[measured] Zr2Ni (I4/mcm, Z = 4, 303 K, powder XRD): volume of the conventional unit cell = 223 Å³
[measured] K (Im-3m, 2 atoms per cell): volume of the conventional unit cell = 143 Å³
[measured] H8C3BrN (Pbca, 104 atoms per cell, 295 K, diffraction): volume of the conventional unit cell = 1040 Å³
[measured] C5H9O3N2F (P212121, Z = 4, 143 K, diffraction): volume of the conventional unit cell = 743 Å³
[measured] Ba2NbInO6 (Fm-3m, Z = 4, diffraction): volume of the conventional unit cell = 568 Å³
[measured] ZrSiO4 (I41/a, 24 atoms per cell, diffraction): volume of the conventional unit cell = 236 Å³
[measured] Mn2FeMoO6 (R3, hexagonal axes, 30 atoms per cell, 295 K): volume of the conventional unit cell = 330 Å³
[measured] ThAu2 (AlB2 type, P6/mmm, Z = 1): volume of the conventional unit cell = 66 Å³
[measured] Na8Al6Si6O24Cl2 (sodalite, P-43n, Z = 1, synthetic, prepared at 900 C in nitrogen): volume of the conventional unit cell = 703 Å³
[measured] NdPtSb (modified CaIn2-type, P63mc, Z = 2): volume of the conventional unit cell = 140 Å³
[measured] PtO (P42/mmc, Z = 2, diffraction): volume of the conventional unit cell = 49 Å³
[measured] Ti3AlC2 (P63/mmc, 12 atoms per cell, powder, X-ray diffraction): volume of the conventional unit cell = 151 Å³
[measured] ScUS3 (Cmcm, 20 atoms per cell, single crystal, 100 K, single-crystal X-ray diffraction): volume of the conventional unit cell = 417 Å³
[measured] Li14Cr2N8O (P-3, Z = 1, diffraction): volume of the conventional unit cell = 244 Å³
[measured] LaCoAsO (P4/nmm, 8 atoms per cell, powder XRD): volume of the conventional unit cell = 139 Å³
[measured] Lu2Ru3Si5 (Sc2Fe3Si5 type, P4/mnc, 40 atoms per cell): volume of the conventional unit cell = 625 Å³
[measured] Cr3GeN (tetragonal, P-421m, Z = 2, X-ray diffraction): volume of the conventional unit cell = 116 Å³
[measured] CsErZnSe3 (Cmcm, 24 atoms per cell, 153 K, diffraction): volume of the conventional unit cell = 707 Å³
[measured] Ba3NaIrO6 (R-3c, hexagonal axes, 66 atoms per cell, diffraction): volume of the conventional unit cell = 1060 Å³
[measured] CoS (NiAs type (B8), P63/mmc, Z = 2): volume of the conventional unit cell = 52 Å³
[measured] Ce9Ni26P12 (P-6m2, 47 atoms per cell, diffraction): volume of the conventional unit cell = 715 Å³
[measured] C6H6O3N2F4 (P21, 42 atoms per cell, 150 K, diffraction): volume of the conventional unit cell = 427 Å³
[measured] MnO (fcc, Fm-3m, Z = 4, 298 K): volume of the conventional unit cell = 88 Å³
[measured] Cd5B3ClO9 (Cm, Z = 2, 296 K, diffraction): volume of the conventional unit cell = 450 Å³